{"formula": "MgCuSb", "sg": "P63mc", "xc": "PET-OMat-S (machine-learned potential)", "lowest zone-centre optic mode frequency (negative when imaginary) [cm⁻¹]": 63.66}
{"formula": "ZrLi6KO6", "sg": "R-3m, no. 166", "xc": "HSE06 hybrid DFT", "theoretical band-gap energy [eV]": 0.00}
{"formula": "Al2Ga2NP3", "sg": "Cm, no. 8", "case": "+2% equibiaxial strain in (100), other strain components zero", "xc": "GFN1-xTB (tight binding)", "E_strain [meV per atom]": 8.378, "mean in-plane normal stress in the tension-positive convention [GPa]": 3.289}
{"formula": "Rb2P2S6", "sg": "Immm", "xc": "r2SCAN+rVV10", "electric field gradient V_zz at Rb [×10²¹ V/m²]": 2.55, "asymmetry parameter η of the Rb EFG tensor": 0.46, "size of the Rb NMR quadrupolar coupling C_Q [MHz]": 8.22, "Rb NQR frequency ν_NQR (highest line) [MHz]": 4.26, "electric field gradient V_zz at P [×10²¹ V/m²]": -5.01, "asymmetry parameter η of the P EFG tensor": 0.48}
{"formula": "NpPaRbO6", "sg": "Imma, no. 74", "xc": "r2SCAN meta-GGA", "theoretical smallest direct band-gap energy E_g,dir [eV]": 1.99, "theoretical E_gap with SO coupling [eV]": 1.64}
{"formula": "KSrMnBr6", "sg": "P-31c", "xc": "r2SCAN+U+rVV10", "E_form [eV per atom]": -1.57}
{"formula": "Cu2Pd9V", "sg": "P4/mmm, no. 123", "xc": "r2SCAN meta-GGA", "electric field gradient V_zz at V [×10²¹ V/m²]": -0.97, "asymmetry parameter η of the V EFG tensor": 0.00, "size of the V NMR quadrupolar coupling C_Q [MHz]": 1.22, "V NQR frequency ν_NQR (highest line) [MHz]": 0.262, "electric field gradient V_zz at Cu [×10²¹ V/m²]": 0.27, "asymmetry parameter η of the Cu EFG tensor": 0.00}
{"formula": "half-Heusler BiCoZr", "xc": "r2SCAN meta-GGA", "E_above_hull [meV per atom]": 0.0, "E_coh per atom [eV per atom]": 4.65, "calculated density [g/cm3]": 10.09, "formation energy per atom including spin-orbit coupling [eV per atom]": -0.375}
{"formula": "AlGaBAs3", "sg": "P3m1, no. 156", "case": "(0001) biaxial strain, ε = +1.5%", "xc": "LC-ωPBE", "theoretical E_g^dir [eV]": 5.618}
{"formula": "NbMoMn4AlSn", "sg": "P4/mmm", "xc": "r2SCAN+rVV10", "calculated density [g/cm3]": 7.48, "formation energy with respect to competing phases [meV per atom]": 49, "E_coh per atom [eV per atom]": 4.36, "electronic DOS g(E_F) [per eV per atom]": 0.41}
{"formula": "AgK2Cs3Sb2", "sg": "R-3m, no. 166", "xc": "r2SCAN+rVV10 shifted to the HSE06 gap", "theoretical absorption onset energy minus bandgap [eV]": 0.36, "lowest photon energy with direct absorption coefficient α_dir ≥ 10 μm⁻¹ [eV]": 2.43, "direct absorption coefficient at 589 nm [per μm]": 0.00, "photovoltaic efficiency limit of a 0.5 μm film from direct optical transitions [%]": 16.0}
{"formula": "monoclinic ZrO2", "sg": "P21/c", "case": "Cl on O's site next to Nb on Zr's site", "xc": "HSE06 hybrid DFT", "association energy ((Cl_{O}-Nb_{Zr}) (q = +2) from Cl_{O} (q = +1) + Nb_{Zr} (q = +1), > 0 is attractive) [eV]": -0.16, "association energy ((Cl_{O}-Nb_{Zr}) (q = +1) from Cl_{O} (q = +1) + Nb_{Zr} (q = 0), > 0 is attractive) [eV]": 0.23, "association energy ((Cl_{O}-Nb_{Zr}) (q = 0) from Cl_{O} (q = +1) + Nb_{Zr} (q = -1), > 0 is attractive) [eV]": 0.73, "association energy ((Cl_{O}-Nb_{Zr}) (q = -1) from Cl_{O} (q = 0) + Nb_{Zr} (q = -1), > 0 is attractive) [eV]": 0.58, "association energy ((Cl_{O}-Nb_{Zr}) (q = -2) from Cl_{O} (q = -1) + Nb_{Zr} (q = -1), > 0 is attractive) [eV]": 0.61}
{"formula": "GaAuHf4N2", "sg": "P-6m2, no. 187", "xc": "r2SCAN+SOC", "mean atomic volume [Å^3/atom]": 15.6}
{"formula": "SnS2", "sg": "Fd-3m, no. 227", "xc": "GW (G0W0 from r2SCAN)", "theoretical band-gap energy [eV]": 2.31, "observed": "SnS2 (P-3m1): band gap = 2.2 eV (n-type)"}
{"formula": "Ag5Fe2F12", "sg": "C2/m", "xc": "r2SCAN+U", "E_form [eV per atom]": -1.79}
{"formula": "Na3GaNp3S8", "sg": "R-3m", "xc": "r2SCAN meta-GGA", "Ga-4s N(E_F) per eV per Ga atom": 0.017, "Ga-4p N(E_F) per eV per Ga atom": 0.001, "Np-6d N(E_F) per eV per Np atom": 0.068, "Np-5f N(E_F) per eV per Np atom": 0.53, "S-3p N(E_F) per eV per S atom": 0.065}
{"formula": "CeSbTe", "sg": "P4/nmm, no. 129", "xc": "r2SCAN+rVV10", "modulus of rigidity (G) [GPa]": 37.6, "E-modulus [GPa]": 93.1, "negative ratio of transverse to axial strain": 0.24, "calculated density [g/cm3]": 7.22, "bulk modulus (K) [GPa]": 58.7, "universal anisotropy index A^U": 0.50}
{"formula": "crystalline CrMo on amorphous ZrO2 with 2 O/nm² between them", "xc": "r2SCAN with HSE06 band edges", "remark": "a learned potential made the glass; doubtful", "Schottky barrier Φ_p [eV]": 3.836}
{"formula": "K2CoCl4", "sg": "P21/c", "case": "(100) surface, ending in K over Cl", "xc": "r2SCAN+U+rVV10", "surface energy [J/m²]": 0.22}
{"formula": "ZnPdCoZr2", "sg": "P21/m, no. 11", "xc": "r2SCAN meta-GGA", "number of electrons in occupied 3d states per Zn atom": 9.9, "zinc 3d band centre (filled states only, Fermi level at zero) [eV]": -7.32}
{"formula": "Sr2IrO3", "sg": "Immm", "xc": "Meep, on r2SCAN", "dense L/S contrast of the mask [%]": 99.9, "two-pitch best-focus delta of the mask [nm]": 16.2}
{"formula": "Ir3Si", "sg": "I4/mcm, no. 140", "xc": "r2SCAN meta-GGA", "plasma frequency along the a axis [eV]": 2.5, "plasma energy along the c axis [eV]": 2.8}
{"formula": "rock-salt SrS", "case": "uniaxial [111] strain of +1.6%, laterally clamped", "xc": "HSE06 hybrid DFT", "theoretical band-gap energy [eV]": 3.48, "observed": "unstrained SrS (Fm-3m): band gap = 4.1 eV"}
{"formula": "rhombohedral USrO4", "case": "T/K = 600", "xc": "r2SCAN meta-GGA", "wavenumber below which modes carry 50% of the heat in a polycrystal with 100 nm grains [cm⁻¹]": 93, "wavenumber below which modes carry 90% of the heat in a polycrystal with 100 nm grains [cm⁻¹]": 448}